Reported measurements

## ZnH4C4I2N2 (P21/m, 26 atoms per cell, 170 K, diffraction)
Measured results
conventional cell volume: 437 Å³, or 16.81 Å³ per atom

## Zn2SeCl2O3 (Pccn, Z = 8, diffraction)
Measured results
conventional cell volume: 1196 Å³, or 18.69 Å³ per atom

## ZrSi2 (Cmcm, 12 atoms per cell, diffraction)
Measured results
conventional cell volume: 200.5 Å³, or 16.71 Å³ per atom

## NiCr2O4 (spinel, Fd-3m, 56 atoms per cell, powder, XRD)
Measured results
conventional cell volume: 571.6 Å³, or 10.21 Å³ per atom

## Ba2YC2O6F3 (Pbcn, 56 atoms per cell, diffraction)
Measured results
conventional cell volume: 776.6 Å³, or 13.87 Å³ per atom

## FeO (Fm-3m, 8 atoms per cell, diffraction)
Measured results
conventional cell volume: 79.67 Å³, or 9.96 Å³ per atom

## KEuO2 (α-NaFeO2 type, R-3m, hexagonal axes, 12 atoms per cell, X-ray powder diffraction)
Measured results
conventional cell volume: 200.5 Å³, or 16.71 Å³ per atom

## Rh3W (P63/mmc, 8 atoms per cell, diffraction)
Measured results
conventional cell volume: 112 Å³, or 14.00 Å³ per atom

## Cs3ZnCl5 (I4/mcm, Z = 4, 292 K, diffraction)
Measured results
conventional cell volume: 1238 Å³, or 34.39 Å³ per atom

## NdGa (Cmcm, Z = 4, diffraction)
Measured results
conventional cell volume: 208.3 Å³, or 26.04 Å³ per atom

## TcOF4 (P63/m, Z = 6, single crystal, trimeric form, X-ray diffraction)
Measured results
conventional cell volume: 555.6 Å³, or 15.43 Å³ per atom

## LaMgGa (P-62m, 9 atoms per cell, diffraction)
Measured results
conventional cell volume: 230 Å³, or 25.56 Å³ per atom

## GeO2 (P3221, Z = 3, single crystal, 295 K, single-crystal X-ray diffraction)
Measured results
conventional cell volume: 121.8 Å³, or 13.54 Å³ per atom

## YbMg2Sb2 (P-3m1, Z = 1, diffraction)
Measured results
conventional cell volume: 141.2 Å³, or 28.24 Å³ per atom

## CdGa2Te4 (defect chalcopyrite, I-4, 14 atoms per cell, 298 K)
Measured results
conventional cell volume: 432.5 Å³, or 30.89 Å³ per atom

## GaN (P63mc, 4 atoms per cell)
Measured results
conventional cell volume: 45.19 Å³, or 11.30 Å³ per atom

## NaCoC4O4 (Pbcm, 40 atoms per cell, diffraction)
Measured results
conventional cell volume: 699.5 Å³, or 17.49 Å³ per atom

## Ni2Si (Ni2In type, P63/mmc, Z = 2, high-temperature θ form)
Measured results
conventional cell volume: 61.31 Å³, or 10.22 Å³ per atom

## URe2 (MgZn2 type, P63/mmc, 12 atoms per cell, high-temperature form, above 180 C)
Measured results
conventional cell volume: 217.3 Å³, or 18.11 Å³ per atom

## MgNb2O6 (Pbcn, 36 atoms per cell, diffraction)
Measured results
conventional cell volume: 407 Å³, or 11.31 Å³ per atom

## MgAl2C2 (P-3m1, 5 atoms per cell, 298 K, diffraction)
Measured results
conventional cell volume: 57.45 Å³, or 11.49 Å³ per atom

## YbB6 (CaB6 type, Pm-3m, 7 atoms per cell, single crystal, X-ray diffraction)
Measured results
conventional cell volume: 71.22 Å³, or 10.17 Å³ per atom

## CuI (cF8, F-43m, Z = 4)
Measured results
conventional cell volume: 220.3 Å³, or 27.54 Å³ per atom

## ZrP (α, NaCl type, Fm-3m, 8 atoms per cell, may contain oxygen)
Measured results
conventional cell volume: 144.2 Å³, or 18.03 Å³ per atom

## La4Rh3 (anti-Th3P4 type, I-43d, Z = 4, 41.5 to 42.5 at% Rh, X-ray diffraction)
Measured results
conventional cell volume: 710.2 Å³, or 25.36 Å³ per atom

## BaMg2Pb2 (CaBe2Ge2 type, P4/nmm, Z = 2, X-ray diffraction)
Measured results
conventional cell volume: 302.8 Å³, or 30.27 Å³ per atom

## ZrN (fcc, Fm-3m, Z = 4)
Measured results
conventional cell volume: 95.95 Å³, or 11.99 Å³ per atom

## C15H15N3O2 (P-1, Z = 2, 120 K, diffraction)
Measured results
conventional cell volume: 662.1 Å³, or 9.46 Å³ per atom

## Pd2Si (C22, P-62m, Z = 3)
Measured results
conventional cell volume: 125.1 Å³, or 13.90 Å³ per atom

## Y2O3 (bcc, Ia-3, Z = 16)
Measured results
conventional cell volume: 1191 Å³, or 14.89 Å³ per atom

## Ge (Fd-3m, 8 atoms per cell, experimental reference value)
Measured results
conventional cell volume: 180.4 Å³, or 22.55 Å³ per atom

## SmNi2P2 (I4/mmm, Z = 2)
Measured results
conventional cell volume: 144.4 Å³, or 14.44 Å³ per atom